Computed values

Compound; Symmetry; Case; Theory; Average volume per atom [Å³ per atom]; expt.
Ba3NbFe2S9; P-3m1; P = 1 GPa; DFT (PBEsol); 20.4; -
BaMgPd2In2; P-3m1; -; PET-OMAD-S (machine-learned potential); 24.1; -
InGa2P3; P3m1; biaxially strained by -0.8% in the (0001) plane; r2SCAN meta-GGA; 21.8; -
MgZrAu4; Cmmm; -; r2SCAN meta-GGA; 18.1; -
quadruple perovskite CaCu3Ti4O12; -; -; HSE06 hybrid DFT; 10.0; volume = 10.15 Å³/atom (diffraction)
ScZrCSe; P-6m2; -; r2SCAN meta-GGA; 16.4; -
In2GeTe; I-42d; -; r2SCANh; 32.5; -
rock-salt ZrN; Fm-3m; -1.6% biaxial strain in the (110) plane; DFT (PBEsol); 11.6; unstrained ZrN (Fm-3m): volume = 11.99 Å³/atom (diffraction)
Pr2Sc3Si4; Pnma; -; r2SCAN meta-GGA; 21.7; -
CaLaMg2Co; P4/mmm; -; r2SCAN meta-GGA; 27.3; -
Ti6MnCo5; Immm; -; r2SCAN meta-GGA; 13.2; -
C12H8AuN5O3; C2; biaxially strained by +1.5% in the (001) plane; PET-OMat-S+D3(BJ) (machine-learned potential); 11.4; -
La2MgIr2; P4/mbm; -; r2SCAN meta-GGA; 23.6; -
In2AlN3; Cmc21; -; r2SCAN+rVV10; 13.6; -
In2Ga3Al2Sb7; R3m; -; HSE06 hybrid DFT; 30.8; -
B4NP2As; P3m1; -; TPSS; 10.9; -